First-principles data

| compound | symmetry | case | theory | electronic heat capacity coefficient γ [mJ/(mol K²)] | experiment |
|---|---|---|---|---|---|
| Ti$_6$Co$_4$CuAg | I4/mmm, No. 139 | - | PBEsol+DMFT | 61.86 | - |
| TiNiGe | Pnma, No. 62 | - | PBEsol+DMFT | 0.963 | - |
| ZrRh$_2$ | Fd$\bar{3}$m, No. 227 | - | PBEsol+DMFT | 8.511 | - |
| L21 TiCo$_2$Al | - | uniaxial strain ε = +2% along [001] | PBEsol+DMFT | 15.128 | - |
| Ti$_5$Mo$_3$C$_2$N$_2$ | C2, No. 5 | - | PBEsol+DMFT | 22.64 | - |
| B2 CoSi | - | uniaxial strain ε = -1% along [111] | PBEsol+DMFT | 6.402 | unstrained CoSi (B20, P213): Sommerfeld coefficient 1.1 mJ/(mol K²) |
| CrMnAl$_2$ | - | thin film exposing the (110) face, t ≈ 10 Å, outermost Al atoms replaced with In | PBEsol+DMFT | 10.704 | - |
| CoSe | R$\bar{3}$m, No. 166 | 2D sheet, 4-layer slab | PBEsol+DMFT | 6.254 | - |
| LaSmRh$_4$Si$_4$ | Cmmm, No. 65 | (010) biaxial strain, ε = +1% | PBEsol+DMFT | 14.80 | - |
| CoCuIn3 | P3m1 | +1% biaxial strain in the (11-20) plane | PBEsol+DMFT | 6.685 | - |
| NiSi | Pmmn, No. 59 | - | PBEsol+DMFT | 1.330 | NiSi (Pnma): Sommerfeld coefficient 1.73 mJ/(mol K²) |
| Hf$_3$Nb$_2$C$_4$ | C2/m, No. 12 | - | PBEsol+DMFT | 6.444 | - |
| cubic perovskite CaNbO$_3$ | - | - | PBEsol+DMFT | 4.055 | - |
| TiTaGe | P$\bar{6}$2m, No. 189 | - | PBEsol+DMFT | 4.317 | - |
| CoNiCu$_3$Al$_5$(110) surface | P4mm, No. 99 | d$_{slab}$ = 4.1 Å | PBEsol+DMFT | 26.98 | - |
| Ru$_2$Si | P$\bar{6}$2m, No. 189 | - | PBEsol+DMFT | 6.126 | - |